Calculated properties

## VNiPd [Pmmm]
r²SCAN results
mean Bader basin volume (V): 9.9 Å³
mean Bader basin volume (Ni): 12.3 Å³
mean Bader basin volume (Pd): 16.2 Å³

## Ni2IrB [No. 63]
r²SCAN results
plasma frequency: 3.93 eV
rms Fermi velocity: 2.80 ×10⁵ m/s
resistivity times mean free path: 10.1 ×10⁻¹⁶ Ω m²
lowest plasma frequency: 3.60 eV
highest plasma frequency: 4.24 eV
resistivity times mean free path along best axis: 8.97 ×10⁻¹⁶ Ω m²

## trilithium hexafluoroaluminate [No. 33], oxygen on the fluorine site, Wyckoff site 4a, (x, y, z) = (0.01, 0.41, 0.66), atomic chemical potentials minimizing the defect formation energy
r²SCAN with HSE06 band edges results
formation energy with Fermi level at valence band top (charge +1): 0.01 eV
formation energy with Fermi level at valence band top (charge 0): 2.02 eV
formation energy with Fermi level at valence band top (charge -1): 6.51 eV

## LiAmO2 [No. 62]
r²SCAN results
field gradient Vzz (Li): -0.29 ×10²¹ V/m²
field gradient's asymmetry (Li): 0.10
quadrupole coupling size (Li): 0.278 MHz
highest NQR line (Li): 0.139 MHz

## Zn3Sb4O6F6 [No. 217]
r²SCAN results
mean Bader basin volume (Zn): 8.3 Å³
mean Bader basin volume (Sb): 20.2 Å³
mean Bader basin volume (O): 13.9 Å³
mean Bader basin volume (F): 13.8 Å³

## CsK2InBi2 [No. 72]
r²SCAN+rVV10 results
field gradient Vzz (Bi): -52.6 ×10²¹ V/m²
field gradient's asymmetry (Bi): 0.42
quadrupole coupling size (Bi): 537 MHz
highest NQR line (Bi): 88.2 MHz

## (NH4)2Co(H2P2O7)2·2H2O [No. 2]
r²SCAN+U+rVV10 results
mean Bader basin volume (N): 15.9 Å³
mean Bader basin volume (H): 2.0 Å³
mean Bader basin volume (Co): 9.1 Å³
mean Bader basin volume (P): 2.9 Å³
mean Bader basin volume (O): 16.6 Å³

## caesium hexafluorotitanate [No. 164]
r²SCAN results
hole Frohlich coupling: 27.4
mean longitudinal polar phonon: 32 meV

## Mo4N3 [No. 65]
HSE results
formation energy: -0.3 eV per atom

## La2Pd4Zn5 [No. 69]
r²SCAN results
remark: metallic, and in good metals electrons carry most of the heat
bulk over shear modulus: 3.01
longitudinal sound speed: 4.18 km/s
transverse sound speed: 2.01 km/s
mean sound speed: 2.26 km/s
Debye temperature: 252 K
minimum lattice thermal conductivity: 0.64 W/(m K)

## FrLi(NH2)2 [No. 180]
r²SCAN results
distance to the next valence band: 0.13 eV

## WC(11-20)/TiAl3(112) stack
r²SCAN+rVV10 results
work of separation: 4.42 J/m²
shortest distance across: 2.08 Å
contact potential: 0.603 eV

## CaZnAsF [P4/nmm]
r²SCAN results
distance to the next valence band: 0.00 eV

## Li2AlO(BO3) [No. 14], (001) surface, terminated by O over B, from the bulk band edges
HSE results
surface ionization energy: 7.6 eV

## RbKAgCl3 [No. 11]
r²SCAN+rVV10 results
energy above hull: 47 meV/atom
cohesive energy: 3.18 eV/atom
density: 3.03 g/cm³

## LaRuSi [No. 129]
r²SCAN+rVV10 results
formation energy: -0.8 eV per atom

## CrMo2S4 [No. 15]
r²SCAN results
resistivity times mean free path along worst axis: 121 ×10⁻¹⁶ Ω m²
spin polarisation of current: 100 %

## α-pearl ash
r²SCAN results
electron density of states mass: 0.61 m_e
effective density of conduction states at 300 K: 1.2e+19 per cm³
distance to the next conduction band: 1.68 eV
hole mass: 3.7 m_e
hole density of states mass: 5.1 m_e
effective density of valence states at 300 K: 2.9e+20 per cm³

## CdBeTe2 [Pna21]
r²SCAN+rVV10 results
elastic constant (C44): 20.7 GPa
elastic constant (C55): 19.2 GPa
elastic constant (C66): 24.3 GPa

## In6GaSn [P-1]
r²SCAN results
volume: 26 Å³ per atom

## Mn2ReFeB4 [Pm]
AM05 results
remark: doubtful: it includes the strain energy of another functional's geometry
energy of mixing from Mn3FeB4 and Re3FeB4 in the Pm structure: 7.536 meV/atom

## ScInTe3 [Cmc21]
HSE results
calculated band gap: 1.2 eV

## K4Zn2GeSi [Amm2]
r²SCAN results
volume: 31 Å³ per atom

## LaPdAg4 [F-43m]
r²SCAN results
reflectance (450 nm): 56 %
reflectance (550 nm): 51 %
reflectance (633 nm): 55 %
reflectance (650 nm): 59 %

## Ti3W(PO4)6 [No. 146], titanium vacancy defect, 3a site at (0, 0, 0.22)
r²SCAN with HSE06 band edges results
remark: further charges may be stable
emission width at 300 K (hole capture at charge -2): 0.55 eV

## NiAs-type aluminium arsenide
LDA results
volume: 18 Å³ per atom
experiment: AlAs (F-43m): volume = 22.67 Å³/atom (diffraction)

## zircon-type praseodymium chromate(V)
r²SCAN+U results
volume: 15 Å³ per atom
experiment: volume = 14.45 Å³/atom (diffraction)

## Cs2GeB4S9 [No. 5]
HSE results
calculated band gap: 3.2 eV

## MnNiO2 [No. 65]
GGA-PBEsol results
remark: without LO-TO splitting
highest zone-center phonon frequency: 448 cm⁻¹

## K2PaI2Br4 [C2/m]
r²SCAN+rVV10 results
energy above hull: 18 meV/atom
cohesive energy: 3.66 eV/atom
density: 4.27 g/cm³
formation energy with spin-orbit coupling: -1.701 eV/atom

## scandium [No. 194]
r²SCAN results
largest spin moment within a sphere: 0.48 μB

## Sc2Rh5Si3 [Cmc21]
r²SCAN results
mean Bader basin volume (Sc): 10.1 Å³
mean Bader basin volume (Rh): 18.3 Å³
mean Bader basin volume (Si): 11.9 Å³